crystal	symmetry	method	volume [Å³/atom]	experimental value
Hf₂MoO₇	P2₁/c	r²SCAN+rVV10	11.7	-
MgScIr₂Ga₂	P3̄m1	r2SCAN	15.8	-
SrAg₂Sn₂	P4/nmm	PBEsol	24.7	SrAg2Sn2 (I4/mmm): volume = 25.58 Å³/atom (diffraction)
Mg₆Co₄ZnCdSi₄	Cm	SevenNet-l3i5 (machine-learned potential)	15.3	-